Simulation summary

calcium gold phosphide (CaAuP) [P6$_3$/mmc] by r²SCAN => lowest q = 0 optical phonon frequency ν$_{opt}$ (minus sign if imaginary) 57.48 cm-1, orientation-averaged linear thermal expansion coefficient α$_L$(300 K) 14.67 ×10⁻⁶ K⁻¹, linear thermal expansivity normal to the c-axis at room temperature 12.22 ×10⁻⁶ K⁻¹, linear expansion coefficient α$_{∥c}$ at room temperature 19.56 ×10⁻⁶ K⁻¹, mean Gruneisen parameter ⟨γ⟩ (300 K) 1.700, C$_p$(300 K) 72.00 J/(mol K)
HfAuGa [F-43m] by r²SCAN => lowest q = 0 optical phonon frequency ν$_{opt}$ (minus sign if imaginary) 157.0 cm-1, orientation-averaged linear thermal expansion coefficient α$_L$(300 K) 7.697 ×10⁻⁶ K⁻¹, mean Gruneisen parameter ⟨γ⟩ (300 K) 1.608, C$_p$(300 K) 72.69 J/(mol K), entropy S at T = 298.15 K 112.02 J/(mol K)
BSi$_2$As [I-42d] by PET-OMAD-S (machine-learned potential) => lowest q = 0 optical phonon frequency ν$_{opt}$ (minus sign if imaginary) 142.9 cm-1, orientation-averaged linear thermal expansion coefficient α$_L$(300 K) 4.886 ×10⁻⁶ K⁻¹, mean Gruneisen parameter ⟨γ⟩ (300 K) 0.800, C$_p$(300 K) 75.56 J/(mol K), entropy S at T = 298.15 K 75.00 J/(mol K)
L12 Zn$_3$Ti [Pm-3m] by GGA-PBEsol => lowest q = 0 optical phonon frequency ν$_{opt}$ (minus sign if imaginary) 147.2 cm-1, orientation-averaged linear thermal expansion coefficient α$_L$(300 K) 13.65 ×10⁻⁶ K⁻¹, mean Gruneisen parameter ⟨γ⟩ (300 K) 1.719, C$_p$(300 K) 98.20 J/(mol K), entropy S at T = 298.15 K 133.08 J/(mol K)
Te (tellurium) [P3$_1$21], under 0.5 GPa by r²SCAN => lowest q = 0 optical phonon frequency ν$_{opt}$ (minus sign if imaginary) 85.75 cm-1, orientation-averaged linear thermal expansion coefficient α$_L$(300 K) 23.53 ×10⁻⁶ K⁻¹, linear thermal expansivity normal to the c-axis at room temperature 37.05 ×10⁻⁶ K⁻¹, linear expansion coefficient α$_{∥c}$ at room temperature -3.523 ×10⁻⁶ K⁻¹, mean Gruneisen parameter ⟨γ⟩ (300 K) 1.065, C$_p$(300 K) 25.06 J/(mol K) [lab value: Te (A8, P3121) at ambient pressure: heat capacity = 25.7 J/(mol K); Te (P3121) at ambient pressure: linear thermal expansion coefficient = 16.75 10⁻⁶/K (313 K), linear thermal expansion coefficient = 27 10⁻⁶/K (in the basal plane, 293 to 333 K), Grüneisen parameter = 1.28 (298 K); Te (trigonal, P3121) at ambient pressure: linear thermal expansion coefficient = -1.6 10⁻⁶/K (single crystal, along c, 293 to 373 K)]
AlTaO$_4$ (aluminum tantalate) [P2/c] by PET-OMAD-S (machine-learned potential) => lowest q = 0 optical phonon frequency ν$_{opt}$ (minus sign if imaginary) 120.2 cm-1, orientation-averaged linear thermal expansion coefficient α$_L$(300 K) 4.709 ×10⁻⁶ K⁻¹, mean Gruneisen parameter ⟨γ⟩ (300 K) 1.019, C$_p$(300 K) 106.74 J/(mol K), entropy S at T = 298.15 K 91.32 J/(mol K) [lab value: AlTaO4 (C2/m): heat capacity = 97.08 J/(mol K) (polycrystal, 273 K, DSC)]
magnesium mercury sulfide (MgHg$_3$S$_4$) [P-43m] by GGA-PBEsol => lowest q = 0 optical phonon frequency ν$_{opt}$ (minus sign if imaginary) 20.62 cm-1, orientation-averaged linear thermal expansion coefficient α$_L$(300 K) 2.426 ×10⁻⁶ K⁻¹, mean Gruneisen parameter ⟨γ⟩ (300 K) 0.279, C$_p$(300 K) 184.88 J/(mol K), entropy S at T = 298.15 K 314.40 J/(mol K)
InNbO$_4$ (indium niobate) [Cmcm] by r²SCAN => lowest q = 0 optical phonon frequency ν$_{opt}$ (minus sign if imaginary) 111.4 cm-1, orientation-averaged linear thermal expansion coefficient α$_L$(300 K) 4.739 ×10⁻⁶ K⁻¹, mean Gruneisen parameter ⟨γ⟩ (300 K) 0.461, C$_p$(300 K) 114.06 J/(mol K), entropy S at T = 298.15 K 123.54 J/(mol K)
Al$_2$B$_4$N$_3$P$_3$ [C222] by r²SCAN => lowest q = 0 optical phonon frequency ν$_{opt}$ (minus sign if imaginary) 188.5 cm-1, orientation-averaged linear thermal expansion coefficient α$_L$(300 K) 3.598 ×10⁻⁶ K⁻¹, mean Gruneisen parameter ⟨γ⟩ (300 K) 0.811, C$_p$(300 K) 180.6 J/(mol K), entropy S at T = 298.15 K 124.4 J/(mol K)
thallium copper hafnium selenide (TlCuHfSe$_3$) [Cmcm] by GGA-PBEsol => lowest q = 0 optical phonon frequency ν$_{opt}$ (minus sign if imaginary) 28.60 cm-1, orientation-averaged linear thermal expansion coefficient α$_L$(300 K) 22.41 ×10⁻⁶ K⁻¹, mean Gruneisen parameter ⟨γ⟩ (300 K) 1.549, C$_p$(300 K) 149.16 J/(mol K), entropy S at T = 298.15 K 261.72 J/(mol K)
AlBN$_2$ [Pmc2$_1$] by GGA-PBEsol => lowest q = 0 optical phonon frequency ν$_{opt}$ (minus sign if imaginary) 251.3 cm-1, orientation-averaged linear thermal expansion coefficient α$_L$(300 K) 3.256 ×10⁻⁶ K⁻¹, mean Gruneisen parameter ⟨γ⟩ (300 K) 0.983, C$_p$(300 K) 51.36 J/(mol K), entropy S at T = 298.15 K 30.480 J/(mol K)
Ta2Ru [I4/mmm] by GGA-PBEsol => lowest q = 0 optical phonon frequency ν$_{opt}$ (minus sign if imaginary) 146.8 cm-1, orientation-averaged linear thermal expansion coefficient α$_L$(300 K) 6.182 ×10⁻⁶ K⁻¹, mean Gruneisen parameter ⟨γ⟩ (300 K) 1.893, C$_p$(300 K) 74.16 J/(mol K), entropy S at T = 298.15 K 109.11 J/(mol K)
titanium nickel germanide (TiNiGe) [Pnma] by PET-OMAD-S (machine-learned potential) => lowest q = 0 optical phonon frequency ν$_{opt}$ (minus sign if imaginary) 108.5 cm-1, orientation-averaged linear thermal expansion coefficient α$_L$(300 K) 9.826 ×10⁻⁶ K⁻¹, mean Gruneisen parameter ⟨γ⟩ (300 K) 1.693, C$_p$(300 K) 69.24 J/(mol K), entropy S at T = 298.15 K 81.00 J/(mol K)
L11 CuAu by PET-OMAD-S (machine-learned potential) => lowest q = 0 optical phonon frequency ν$_{opt}$ (minus sign if imaginary) 110.4 cm-1, orientation-averaged linear thermal expansion coefficient α$_L$(300 K) 14.60 ×10⁻⁶ K⁻¹, linear thermal expansivity normal to the c-axis at room temperature 8.183 ×10⁻⁶ K⁻¹, linear expansion coefficient α$_{∥c}$ at room temperature 27.44 ×10⁻⁶ K⁻¹, mean Gruneisen parameter ⟨γ⟩ (300 K) 2.484, C$_p$(300 K) 49.90 J/(mol K) [lab value: CuAu (phase not stated): heat capacity = 11.9 cal/(mol K) (298.15 K); CuAu (ordered, face-centred tetragonal, P4/mmm): linear thermal expansion coefficient = 13.3 10⁻⁶/K (293 K)]
Cs2PdI6 [Fm-3m] by GGA-PBEsol => lowest q = 0 optical phonon frequency ν$_{opt}$ (minus sign if imaginary) 30.59 cm-1, orientation-averaged linear thermal expansion coefficient α$_L$(300 K) 40.98 ×10⁻⁶ K⁻¹, mean Gruneisen parameter ⟨γ⟩ (300 K) 1.416, C$_p$(300 K) 232.65 J/(mol K), entropy S at T = 298.15 K 498.87 J/(mol K)
Bi2Pd [Fm-3m] by PET-OMAD-S (machine-learned potential) => lowest q = 0 optical phonon frequency ν$_{opt}$ (minus sign if imaginary) 82.51 cm-1, orientation-averaged linear thermal expansion coefficient α$_L$(300 K) 15.32 ×10⁻⁶ K⁻¹, mean Gruneisen parameter ⟨γ⟩ (300 K) 2.229, C$_p$(300 K) 76.02 J/(mol K), entropy S at T = 298.15 K 149.55 J/(mol K)
cubic titanium disulfide (TiS2) by r²SCAN => lowest q = 0 optical phonon frequency ν$_{opt}$ (minus sign if imaginary) 38.41 cm-1, orientation-averaged linear thermal expansion coefficient α$_L$(300 K) 16.01 ×10⁻⁶ K⁻¹, mean Gruneisen parameter ⟨γ⟩ (300 K) 1.390, C$_p$(300 K) 67.98 J/(mol K), entropy S at T = 298.15 K 77.91 J/(mol K) [lab value: TiS2 (A (low-temperature solid), P-3m1): heat capacity = 67.91 J/(mol K) (298 K); TiS2 (C6, P-3m1): linear thermal expansion coefficient = 19.4 10⁻⁶/K (along c, 298 K, Ti1+xS2, x near 0); TiS2 (α, P-3m1): standard entropy = 18.73 cal/(mol K) (298 K)]
Ti-Fe-Co-Ga compound TiFeCoGa [F-43m] by r²SCAN => lowest q = 0 optical phonon frequency ν$_{opt}$ (minus sign if imaginary) 243.5 cm-1, orientation-averaged linear thermal expansion coefficient α$_L$(300 K) 7.832 ×10⁻⁶ K⁻¹, mean Gruneisen parameter ⟨γ⟩ (300 K) 1.605, C$_p$(300 K) 90.40 J/(mol K), entropy S at T = 298.15 K 95.36 J/(mol K)
chromium manganese silicide (CrMn$_2$Si) [Fm-3m] by r²SCAN => lowest q = 0 optical phonon frequency ν$_{opt}$ (minus sign if imaginary) 200.8 cm-1, orientation-averaged linear thermal expansion coefficient α$_L$(300 K) 7.394 ×10⁻⁶ K⁻¹, mean Gruneisen parameter ⟨γ⟩ (300 K) 1.896, C$_p$(300 K) 88.16 J/(mol K), entropy S at T = 298.15 K 84.72 J/(mol K)
AsB$_3$O$_6$ [C2] by PET-OMAD-S (machine-learned potential) => lowest q = 0 optical phonon frequency ν$_{opt}$ (minus sign if imaginary) 124.6 cm-1, orientation-averaged linear thermal expansion coefficient α$_L$(300 K) 4.257 ×10⁻⁶ K⁻¹, mean Gruneisen parameter ⟨γ⟩ (300 K) 0.236, C$_p$(300 K) 141.3 J/(mol K), entropy S at T = 298.15 K 135.6 J/(mol K)
Ru-Al compound RuAl$_2$ [I4/mmm] by r²SCAN => lowest q = 0 optical phonon frequency ν$_{opt}$ (minus sign if imaginary) 259.5 cm-1, orientation-averaged linear thermal expansion coefficient α$_L$(300 K) 7.540 ×10⁻⁶ K⁻¹, linear thermal expansivity normal to the c-axis at room temperature 6.350 ×10⁻⁶ K⁻¹, linear expansion coefficient α$_{∥c}$ at room temperature 9.920 ×10⁻⁶ K⁻¹, mean Gruneisen parameter ⟨γ⟩ (300 K) 1.621, C$_p$(300 K) 64.71 J/(mol K) [lab value: RuAl2 (orthorhombic TiSi2 type, Fddd): heat capacity = 62.01 J/(mol K) (ceramic, 300 K, laser flash)]
antiperovskite Cr3GaN [Pm-3m] by PET-OMAD-S (machine-learned potential) => lowest q = 0 optical phonon frequency ν$_{opt}$ (minus sign if imaginary) 100.0 cm-1, orientation-averaged linear thermal expansion coefficient α$_L$(300 K) 5.833 ×10⁻⁶ K⁻¹, mean Gruneisen parameter ⟨γ⟩ (300 K) 1.326, C$_p$(300 K) 102.95 J/(mol K), entropy S at T = 298.15 K 119.70 J/(mol K)
magnesium phosphide (MgP$_2$) [I4$_1$22] by r²SCAN => lowest q = 0 optical phonon frequency ν$_{opt}$ (minus sign if imaginary) 138.6 cm-1, orientation-averaged linear thermal expansion coefficient α$_L$(300 K) 5.223 ×10⁻⁶ K⁻¹, mean Gruneisen parameter ⟨γ⟩ (300 K) 0.470, C$_p$(300 K) 64.32 J/(mol K), entropy S at T = 298.15 K 72.15 J/(mol K)
HfZrO4 [P21/m] by GGA-PBEsol => lowest q = 0 optical phonon frequency ν$_{opt}$ (minus sign if imaginary) 88.43 cm-1, orientation-averaged linear thermal expansion coefficient α$_L$(300 K) 6.730 ×10⁻⁶ K⁻¹, mean Gruneisen parameter ⟨γ⟩ (300 K) 1.268, C$_p$(300 K) 112.86 J/(mol K), entropy S at T = 298.15 K 107.22 J/(mol K)
CuBO2 [I-42d] by GGA-PBEsol => lowest q = 0 optical phonon frequency ν$_{opt}$ (minus sign if imaginary) 107.0 cm-1, orientation-averaged linear thermal expansion coefficient α$_L$(300 K) 9.450 ×10⁻⁶ K⁻¹, mean Gruneisen parameter ⟨γ⟩ (300 K) 1.937, C$_p$(300 K) 64.60 J/(mol K), entropy S at T = 298.15 K 65.28 J/(mol K)
In2PAs [P21/m] by PET-OMAD-S (machine-learned potential) => lowest q = 0 optical phonon frequency ν$_{opt}$ (minus sign if imaginary) 35.27 cm-1, orientation-averaged linear thermal expansion coefficient α$_L$(300 K) 6.672 ×10⁻⁶ K⁻¹, mean Gruneisen parameter ⟨γ⟩ (300 K) 0.734, C$_p$(300 K) 93.52 J/(mol K), entropy S at T = 298.15 K 145.76 J/(mol K)
Ga$_2$SbBi [P-4m2] by r²SCAN => lowest q = 0 optical phonon frequency ν$_{opt}$ (minus sign if imaginary) 34.87 cm-1, orientation-averaged linear thermal expansion coefficient α$_L$(300 K) 7.119 ×10⁻⁶ K⁻¹, linear thermal expansivity normal to the c-axis at room temperature 6.668 ×10⁻⁶ K⁻¹, linear expansion coefficient α$_{∥c}$ at room temperature 8.023 ×10⁻⁶ K⁻¹, mean Gruneisen parameter ⟨γ⟩ (300 K) 0.778, C$_p$(300 K) 96.28 J/(mol K)
tetragonal magnesium hydride (MgH2), under 1.5 GPa by GGA-PBEsol => lowest q = 0 optical phonon frequency ν$_{opt}$ (minus sign if imaginary) 185.2 cm-1, C$_p$(300 K) 35.76 J/(mol K), entropy S at T = 298.15 K 32.46 J/(mol K) [lab value: MgH2 (P42/mnm) at ambient pressure: heat capacity = 35.4 J/(mol K) (single crystal, 298 K), standard entropy = 31.1 J/(mol K) (single crystal, 298 K)]
In$_2$AsSb [R-3m] by PET-OMAD-S (machine-learned potential) => lowest q = 0 optical phonon frequency ν$_{opt}$ (minus sign if imaginary) 69.45 cm-1, orientation-averaged linear thermal expansion coefficient α$_L$(300 K) 22.87 ×10⁻⁶ K⁻¹, mean Gruneisen parameter ⟨γ⟩ (300 K) 2.415, C$_p$(300 K) 102.84 J/(mol K), entropy S at T = 298.15 K 193.28 J/(mol K)
YB$_2$C$_2$ [I4/mcm] by PET-OMAD-S (machine-learned potential) => lowest q = 0 optical phonon frequency ν$_{opt}$ (minus sign if imaginary) 161.8 cm-1, orientation-averaged linear thermal expansion coefficient α$_L$(300 K) 7.568 ×10⁻⁶ K⁻¹, mean Gruneisen parameter ⟨γ⟩ (300 K) 1.487, C$_p$(300 K) 73.00 J/(mol K), entropy S at T = 298.15 K 62.05 J/(mol K)
Ca$_3$Se$_2$Te [P-3m1] by PET-OMAD-S (machine-learned potential) => lowest q = 0 optical phonon frequency ν$_{opt}$ (minus sign if imaginary) 82.55 cm-1, orientation-averaged linear thermal expansion coefficient α$_L$(300 K) 17.09 ×10⁻⁶ K⁻¹, linear thermal expansivity normal to the c-axis at room temperature 23.73 ×10⁻⁶ K⁻¹, linear expansion coefficient α$_{∥c}$ at room temperature 3.826 ×10⁻⁶ K⁻¹, mean Gruneisen parameter ⟨γ⟩ (300 K) 1.584, C$_p$(300 K) 147.12 J/(mol K)
Mg-Ti-Ru-Ir compound MgTiRuIr [F-43m] by r²SCAN => lowest q = 0 optical phonon frequency ν$_{opt}$ (minus sign if imaginary) 163.4 cm-1, orientation-averaged linear thermal expansion coefficient α$_L$(300 K) 7.787 ×10⁻⁶ K⁻¹, mean Gruneisen parameter ⟨γ⟩ (300 K) 1.767, C$_p$(300 K) 93.68 J/(mol K), entropy S at T = 298.15 K 115.48 J/(mol K)